Task: estimate the r²SCAN result for tetragonal TiAl₃ (I4/mmm) (on the lattice of VAl3).
Answer: density of states within about 0.2 eV of the Fermi level 0.401 states/eV per atom, mean Fermi velocity 4.917 10⁵ m/s, Drude plasma energy (mean over directions) 4.520 eV, Drude plasma energy (in the basal plane) 4.632 eV, Drude plasma energy (along c) 4.288 eV and resistivity times mean free path, ρλ (mean over directions) 13.54 10⁻¹⁶ Ω m²

Q: What does r²SCAN give for tetragonal PbEuCl₄ (P4/mmm)?
A: The density is 4.91 g/cm³ and the cohesive energy is 3.76 eV/atom.

Q: What does r²SCAN give for rhombohedral BaIrF₆ (R-3)?
A: The elongation of the equilibrium shape is 1.77, the flatness of the equilibrium shape is 1, the share of the equilibrium shape on its main form of face is 73 %, the mean surface energy of the equilibrium shape is 0.32 J/m², the formation energy of a 5 nm particle is -2.686 eV per atom and the sphericity of the equilibrium shape is 0.87.

In experiments on unstrained SnO2 (P42/mnm), the thermal conductivity is 0.302 W/(cm K) (ceramic, 310.5 K, 98 wt% SnO2, bulk density 6.56 g/cm3). In experiments on unstrained SnO2 (rutile, P42/mnm), the thermal conductivity is 55 W/(m K) (in the basal plane). In experiments on unstrained SnO2 (tetragonal, P42/mnm), the thermal conductivity is 51.4 W/(m K) (single crystal, along c, 298 K, laser flash).
Q: What does GGA-PBEsol give for rutile SnO₂ (P4₂/mnm) (+1.5% biaxial strain in the (001) plane)?
A: The lowest optical phonon at the zone centre (negative if imaginary) is 109.7 cm⁻¹, the mean lattice thermal conductivity at 300 K is 35.75 W/(m K), the lattice thermal conductivity across the c axis at 300 K is 28.23 W/(m K), the lattice thermal conductivity along the c axis at 300 K is 50.77 W/(m K) and the mean lattice thermal conductivity at 300 K with a single isotope of each element is 37.70 W/(m K).

When Ru (P63/mmc) is measured, the volume is 13.55 Å³/atom (diffraction).
Q: What does GGA-PBEsol give for Ru?
A: The volume is 13.3 Å³/atom.

Measurements on CsNi2Se2 (I4/mmm) find a band gap of 0 eV (metallic, no gap).
Q: What does PBEsol+DMFT at 600 K with a fixed double counting, paramagnetic give for orthorhombic CsNi₂Se₂ (Cmmm) (double counting: fixed, kelvin: 600)?
A: The paramagnet's gap by DMFT is 0.0 eV, the mass enhancement by DMFT is 1.9, the electronic heat capacity coefficient γ by DMFT, per formula unit is 27.5 mJ/(mol K²), the paramagnet's largest lasting local moment along one axis by DMFT is 0.3 μB and the largest instantaneous local moment along one axis by DMFT is 1.07 μB.

Q: What does r²SCAN give for rhombohedral Ba₂LaSbO₆ (R-3) (remark: without LO-TO splitting)?
A: The highest zone-center phonon is 721 cm-1.

Task: estimate the optB88-vdW result for cubic ordered Rb₀.₅K₀.₅Au (Fm-3m) (at 3 GPa).
Answer: volume 27.8 Å³/atom

Q: What does EAM (force field) give for CoCuAg2 (Fm-3m)?
A: The elastic constant C11 is 106.5 GPa, the elastic constant C12 is 124.9 GPa and the elastic constant C44 is 67.60 GPa.

Q: What does GGA-PBE give for hexagonal Li₂Co₆Pd₂In₃ (P6₃/mmc)?
A: The volume is 14.9 Å³/atom.

Q: What does r²SCAN give for hexagonal VWC₂ (P6₃/mmc)?
A: The density is 11.11 g/cm³, the energy above competing phases is 152 meV/atom, the cohesive energy is 7.21 eV/atom and the states at Fermi level is 0.33 per eV per atom.

Task: estimate the r2SCAN+U result for CsKCoO3 (Cmcm).
Answer: density 4.44 g/cm³ and energy above competing phases 82 meV/atom

Task: estimate the rev-vdW-DF2 result for hexagonal ordered W₀.₂₅Mo₀.₇₅Te₂ (P-6m2) (+2.4% biaxial strain in the (0001) plane).
Answer: computed band gap 0.55 eV

Task: estimate the r²SCAN result for Th5O8Se2 (I4/mmm).
Answer: density 9.72 g/cm³, energy above competing phases 3 meV/atom and cohesive energy 7.64 eV/atom

Q: What does r2SCAN+rVV10 give for Mg6PtO8 (Fm-3m)?
A: The formation energy is -2.57 eV/atom.

Task: estimate the r2SCAN+U result for orthorhombic GaCrWO₆ (Pbcn).
Answer: largest atomic moment 2.41 μB, magnetisation 0.00 T and lead of parallel spins over the best other order -6 meV per magnetic atom